formula; symmetry; case; experimental value; method; volume [Å³/atom]
ScPd4Ag; C2/m, no. 12; -; -; r2SCAN; 15.9
Ta2GaC; R-3m, no. 166; -; -; LAK; 14.8
Ni3Os2Al6; Immm, no. 71; -; -; r2SCAN; 13.3
Ga2Te3; P2_1/c, no. 14; -; -; r2SCAN+rVV10; 32.7
Ca6CoCr5O24; I-4m2, no. 119; -; -; r2SCAN+U; 13.6
LiInTe2; P-3m1, no. 164; +0.75% strain applied along the [11-20] axis; -; LDA; 25.3
CaMg2Hg2; I4/mmm; -; -; r2SCAN; 24.7
Ca2CoO3; Immm, no. 71; -; Ca2CoO3 (Cm): volume = 19.71 Å³/atom (diffraction); r2SCAN; 12.3